Simulation summary

Q: What does r2SCAN+U give for Na3CeY2O6 (space group C2/m)?
A: The Ce magnetic moment is 0.93 μB.

Task: estimate the r²SCAN result for Li2PuO4 (space group Pnma).
Answer: Pu magnetic moment 1.89 μB

Task: estimate the r2SCAN+U result for K6CoF8 (space group R-3m).
Answer: Co magnetic moment 2.67 μB

Q: What does r²SCAN give for Mn2Co4GaSn (space group R-3m)?
A: The Mn magnetic moment is 3.17 μB, the Ga magnetic moment is -0.08 μB and the Sn magnetic moment is -0.06 μB.

Q: What does r²SCAN give for Hf2MnCo3 (space group P6_3/mmc)?
A: The Hf magnetic moment is -0.37 μB, the Mn magnetic moment is 2.81 μB and the Co magnetic moment is 1.30 μB.

Q: What does r²SCAN give for MnPd15Sn4 (space group P4/mmm)?
A: The Mn magnetic moment is 4.21 μB.

Task: estimate the r²SCAN result for MoPd3Pt12 (space group P4/mmm).
Answer: Mo magnetic moment -0.30 μB

Q: What does r²SCAN give for Rb3Ca2NpO6 (space group C2/m)?
A: The Np magnetic moment is 1.85 μB.

Task: estimate the r2SCAN+rVV10 result for Tl2HgNpBr6 (space group R3).
Answer: Np magnetic moment 2.97 μB

In experiments on Fe3Si (DO3 ordered, Fm-3m), the ordered moment is 1.35 μB (for Fe, polarized neutron diffraction).
Q: What does r²SCAN give for Fe3Si (space group Pm-3n)?
A: The Fe magnetic moment is 2.64 μB and the Si magnetic moment is -0.13 μB.

Q: What does r²SCAN give for Fe5Co6Zn (space group Immm)?
A: The Zn magnetic moment is -0.09 μB.

Task: estimate the r²SCAN result for FePd14Zn (space group Amm2).
Answer: Fe magnetic moment 3.55 μB

Task: estimate the r²SCAN result for Ni2Ir (space group P-3m1).
Answer: Ni magnetic moment 0.92 μB and Ir magnetic moment 0.47 μB

Task: estimate the r²SCAN result for Mo6Fe3PtN2 (space group P21).
Answer: Pt magnetic moment 0.10 μB

Task: estimate the r²SCAN result for Ba2Cu4USe6 (space group P2_1/c).
Answer: U magnetic moment 2.05 μB

Task: estimate the r2SCAN+rVV10 result for Rb2(O2)Br2 (space group P-3m1).
Answer: O magnetic moment 0.57 μB

Task: estimate the r2SCAN+rVV10 result for SrAgNpTe3 (space group P2_1/m).
Answer: Np magnetic moment 3.83 μB

Q: What does r²SCAN give for Ba3YPd2O9 (space group P6_3/mmc)?
A: The Pd magnetic moment is 0.16 μB.

Q: What does r2SCAN+U+rVV10 give for CsTi(C2O4)2·5H2O (space group P2_1/m)?
A: The Ti magnetic moment is 0.72 μB.

Q: What does r2SCAN+rVV10 give for Ti4VTe8 (space group R-3m)?
A: The V magnetic moment is 2.52 μB.

Task: estimate the r²SCAN result for YZr2Co9 (space group R3m).
Answer: Y magnetic moment -0.26 μB

Task: estimate the r2SCAN+U result for BiMoO4 (space group Cmcm).
Answer: Mo magnetic moment 0.64 μB

Q: What does r²SCAN give for Ra2EuUO6 (space group P2_1/c)?
A: The Eu magnetic moment is 6.21 μB and the U magnetic moment is 0.58 μB.

Task: estimate the r2SCAN+rVV10 result for K2PuSbTe4 (space group P2/m).
Answer: Pu magnetic moment 4.97 μB

Q: What does r²SCAN give for Fe3GaAs (space group P-6m2)?
A: The Ga magnetic moment is -0.09 μB and the As magnetic moment is -0.06 μB.

Q: What does r²SCAN give for Ti5Co (space group P6_3/mmc)?
A: The Co magnetic moment is 0.39 μB.

Q: What does r²SCAN give for Ni3Rh2Pt6 (space group P-1)?
A: The Rh magnetic moment is 1.02 μB.

Task: estimate the r²SCAN result for MnCoAs2 (space group P-3m1).
Answer: Mn magnetic moment 3.74 μB, Co magnetic moment 0.81 μB and As magnetic moment -0.12 μB

Q: What does r²SCAN give for PuRhH3 (space group Pm-3m)?
A: The Pu magnetic moment is 4.87 μB and the Rh magnetic moment is 0.03 μB.

Task: estimate the r2SCAN+rVV10 result for K8PuO6 (space group R-3).
Answer: Pu magnetic moment 2.18 μB and O magnetic moment -0.08 μB

Q: What does r²SCAN give for LiUZrS4 (space group Imma)?
A: The U magnetic moment is 2.27 μB and the Zr magnetic moment is 0.21 μB.

Task: estimate the r2SCAN+U result for CaCd2NpO6 (space group R3).
Answer: Np magnetic moment 1.08 μB